{"compound": "Fe₆Co₄MnNi", "space_group": "No. 12", "method": "PBEsol", "remark": "without LO-TO splitting", "highest phonon wavenumber at q = 0 (without LO–TO splitting) [1/cm]": 317}
{"compound": "Ag₂Al₂SeS₃", "space_group": "No. 5", "method": "r2SCAN", "remark": "without LO-TO splitting", "highest phonon wavenumber at q = 0 (without LO–TO splitting) [1/cm]": 438}
{"compound": "MnIn2GaO6", "space_group": "P1", "method": "r²SCAN+U", "remark": "without LO-TO splitting", "highest phonon wavenumber at q = 0 (without LO–TO splitting) [1/cm]": 656}
{"compound": "alpha-diarsenic tritelluride", "space_group": "No. 12", "method": "r²SCAN+rVV10", "remark": "without LO-TO splitting", "highest phonon wavenumber at q = 0 (without LO–TO splitting) [1/cm]": 203, "lab value": "highest zone-centre phonon = 200 cm⁻¹ (alpha, monoclinic, powder, 300 K, Raman spectroscopy)"}
{"compound": "TiV2Ga3", "space_group": "Cmmm", "system": "+2.4% uniaxial strain along [010], other dimensions held", "method": "HSE06", "remark": "without LO-TO splitting", "highest phonon wavenumber at q = 0 (without LO–TO splitting) [1/cm]": 317}
{"compound": "YCdCu", "space_group": "No. 107", "method": "PET-OMAD-S (machine-learned potential)", "remark": "without LO-TO splitting", "highest phonon wavenumber at q = 0 (without LO–TO splitting) [1/cm]": 163}
{"compound": "antiperovskite Sr₃PbO", "space_group": "No. 221", "system": "-1% biaxial strain in the (110) plane", "method": "PBEsol", "remark": "without LO-TO splitting", "highest phonon wavenumber at q = 0 (without LO–TO splitting) [1/cm]": 255}
{"compound": "Sn₂GeSi", "space_group": "No. 156", "method": "HSE06", "remark": "without LO-TO splitting", "highest phonon wavenumber at q = 0 (without LO–TO splitting) [1/cm]": 436}
{"compound": "K₆OTe₂", "space_group": "No. 225", "method": "r2SCAN", "remark": "without LO-TO splitting", "highest phonon wavenumber at q = 0 (without LO–TO splitting) [1/cm]": 340}
{"compound": "W₆PtCu", "space_group": "No. 123", "method": "EAM (force field)", "remark": "without LO-TO splitting", "highest phonon wavenumber at q = 0 (without LO–TO splitting) [1/cm]": 179}
{"compound": "SrNa6F8", "space_group": "R-3", "method": "PET-MAD-S 1.6 (machine-learned potential)", "remark": "without LO-TO splitting", "highest phonon wavenumber at q = 0 (without LO–TO splitting) [1/cm]": 361}
{"compound": "beta′-lithium nickel phosphate", "method": "r²SCAN+U", "remark": "without LO-TO splitting", "highest phonon wavenumber at q = 0 (without LO–TO splitting) [1/cm]": 1147}
{"compound": "Ti₂NbMoSi₄", "space_group": "No. 25", "method": "PET-OMat-S (machine-learned potential)", "remark": "without LO-TO splitting", "highest phonon wavenumber at q = 0 (without LO–TO splitting) [1/cm]": 419}
{"compound": "Mg2Mn2SeTe3", "space_group": "P-4m2", "system": "on the lattice of Mg2Zn2SeTe3", "method": "r2SCAN", "remark": "without LO-TO splitting", "highest phonon wavenumber at q = 0 (without LO–TO splitting) [1/cm]": 318}
{"compound": "LaNiGa₅", "space_group": "No. 123", "method": "SevenNet-0 (machine-learned potential)", "remark": "without LO-TO splitting", "highest phonon wavenumber at q = 0 (without LO–TO splitting) [1/cm]": 206}
{"compound": "Co3GeTe4", "space_group": "I-42m", "method": "PET-OMat-S (machine-learned potential)", "remark": "without LO-TO splitting", "highest phonon wavenumber at q = 0 (without LO–TO splitting) [1/cm]": 239}